Calculated properties

Task: estimate the DFT (PBEsol) result for Li₂ZnGeSe₄ (space group No. 121).
Answer: ΔHf -0.74 eV atom⁻¹

Q: What does r2SCAN+rVV10 give for Rb₂NaNp₃S₈ (space group No. 7)?
A: The electron effective mass is 5.50 m_e.

Task: estimate the a hybrid's calculation of manganese's light (HSE06 ΔSCF on r2SCAN+U's structure, scaled to measurement) result for SrLaZnTaO₆ (space group No. 4).
Answer: Mn²⁺ emission energy 1.59 eV

Task: estimate the DFT (PBEsol) result for CdZn₃Se₂Te₂ (space group No. 6) (-2.4% biaxial strain in the (010) plane).
Answer: softest optical mode frequency at q = 0 (negative if unstable) 35.40 1/cm

Q: What does DFT (r2SCAN) give for Y₂Pd₄GaSi₃ (space group No. 115)?
A: The average Bader volume per Y atom is 15.4 Å3, the average Bader volume per Pd atom is 20.5 Å3, the average Bader volume per Ga atom is 14.5 Å3 and the average Bader volume per Si atom is 15.4 Å3.

Q: What does r2SCAN+rVV10 give for CaFe2O4-type BaDy₂S₄ (at 300 K)?
A: The median velocity of phonons carrying heat along the worst-conducting direction is 1.6 km s⁻¹ and the median relaxation time τ of the heat carriers in the most thermally resistive direction is 27 ps.

Q: What does r2SCAN with HSE06 band edges give for N_Ga in Ca₃Ga₂N₄ (space group No. 15) (in the growth that favours it most)?
A: The energy of formation for net charge +2 with the electron chemical potential at the VBM is 3.10 eV, the energy of formation for net charge +1 with the electron chemical potential at the VBM is 4.26 eV, the energy of formation for net charge 0 with the electron chemical potential at the VBM is 5.00 eV, the energy of formation for net charge -1 with the electron chemical potential at the VBM is 6.76 eV, the energy of formation for net charge -3 with the electron chemical potential at the VBM is 10.52 eV and the energy of formation for net charge -4 with the electron chemical potential at the VBM is 13.43 eV.

Q: What does r2SCAN+rVV10 give for RbCrP2Se5S2 (space group C2)?
A: The G-modulus is 10.7 GPa, the Young's modulus E is 27.7 GPa, the Poisson coefficient is 0.29, the ρ is 3.76 g/cm³, the bulk modulus of elasticity is 20.4 GPa and the universal anisotropy is 4.1.

Task: estimate the DFT (r2SCAN) result for Cu₆ZnGa₂ (space group No. 12).
Answer: plasma frequency 8.56 eV, rms Fermi velocity ⟨v_F²⟩^(1/2) 11.6 ×10⁵ m/s, product of electrical resistivity ρ and carrier mean free path λ 7.94 ×10⁻¹⁶ Ω m², lowest plasma frequency ωp 8.29 eV, maximum Drude plasma frequency 8.97 eV and product of resistivity and electron mean free path along the most favourable axis 7.26 ×10⁻¹⁶ Ω m²

Task: estimate the DFT (r2SCAN) result for Na₂BSO₄F₃ (space group No. 2).
Answer: Froehlich coupling parameter of the electron polaron 3.79, Eb (electron polaron) 205 meV, polaronic electron mass 1.4 m_e, hole Fröhlich coupling constant 29.5 and average LO phonon energy 51 meV

Q: What does r2SCAN+rVV10 give for Tl3Mn2HfTe6 (space group C2/m)?
A: The Te 5s electron count per atom (filled states) is 1.8, the tellurium 5s band centre (filled states only, Fermi level at zero) is -11.13 eV, the Te 5p electron count per atom (filled states) is 4.6 and the tellurium 5p band centre (filled states only, Fermi level at zero) is -2.61 eV.

Task: estimate the DFT (r2SCAN) result for GeSi (space group Pmma) (at 300 K).
Answer: lattice thermal conductivity along the a axis 78 W/(m·K), phonon thermal conductivity along b 67 W/(m·K) and κ_lat (c axis) 53 W/(m·K)

As measured, NbN (Fm-3m) has a shear modulus of 165 GPa (Voigt average of elastic constants measured by neutron scattering), a Young's modulus of 400 GPa (sound velocity), a Poisson's ratio of 0.26 (sound velocity), a C11 of 608 GPa (295 K, neutron scattering) and a C12 of 134 GPa (295 K, neutron scattering).
Task: estimate the revTPSS result for delta-niobium(III) nitride.
Answer: polycrystalline shear modulus G 136 GPa, isotropic Young's modulus 357 GPa, isotropic Poisson's ratio 0.317, elastic constant C11 732 GPa, elastic constant C12 120 GPa and elastic constant C13 120 GPa

Task: estimate the rMS-RPBEl result for In₃NPAs (space group No. 156).
Answer: calculated band gap 0.00 eV

Q: What does DFT (r2SCAN) give for the YB₁₂/6H-SiC(0001̄) interface?
A: The interfacial energy is 1.53 J/m2.

Experiment gives HfSiO4 (I41/amd) a highest zone-centre phonon of 1022 cm⁻¹ (powder, Raman spectroscopy).
Q: What does DFT (r2SCAN) give for hafnium(IV) silicate (HfSiO₄) (space group No. 11) (remark: without LO-TO splitting)?
A: The top zone-centre optical mode is 1034 1/cm.